With WC, we obtain for triclinic LiAgHgSiSe3Te in P1 a calculated Eg of 0.4 eV.

With rev-vdW-DF2, we obtain for rhombohedral LaH2Br in R-3m a calculated Eg of 2.3 eV.

With HSE06+D3, we obtain for orthorhombic BiNS2Cl6 in Immm a calculated Eg of 1.7 eV.

With GW (G0W0 from r2SCAN), we obtain for orthorhombic Mg4(CN2)N2 in Pnma a calculated Eg of 3.9 eV.

Calculations on monoclinic Cs3UBr2Cl6 in C2/m with HSE yield a calculated Eg of 2.0 eV.

Calculations on monoclinic LaAg2InF8 in P2/m with HSE yield a calculated Eg of 3.7 eV.

Calculations on hexagonal Cr47C48P in P-62m (non-spin-polarized) with r²SCAN yield a calculated Eg of 0.0 eV.

With HSE, we obtain for monoclinic Ga3Al2N3As2 in Cm a calculated Eg of 0.2 eV.

With r²SCAN, we obtain for hexagonal Y3Au2Pd3 in P-62m a calculated Eg of 0.0 eV.

With r²SCAN, we obtain for triclinic Na2W4O13 (sodium tetratungstate) in P-1 a calculated Eg of 3.4 eV.

With TASK, we obtain for tetragonal SrCd4 in I4/mmm (in the SrIn4 lattice) a calculated Eg of 0.0 eV.

Calculations on orthorhombic Sr2SnO4 (strontium orthostannate) in Cmce (under biaxial strain of -2% in the (100) plane) with PBEsol+D3(BJ) yield a calculated Eg of 3.2 eV. In experiments on unstrained Sr2SnO4 (Cmce), the optical gap is 4.6 eV (roughly, at an unstated temperature, by optical absorption).

With WC, we obtain for ScCoC in P42/mmc (spins ferromagnetic) a calculated Eg of 0.0 eV.

Calculations on PtIrGeSi in Pm with r²SCAN yield a calculated Eg of 0.0 eV.

Calculations on triclinic Y2Co(SO4)2(TeO3)2 in P-1 with HSE yield a calculated Eg of 4.7 eV.

With HSE, we obtain for tetragonal RbYTe4 in P4/nbm a calculated Eg of 0.7 eV.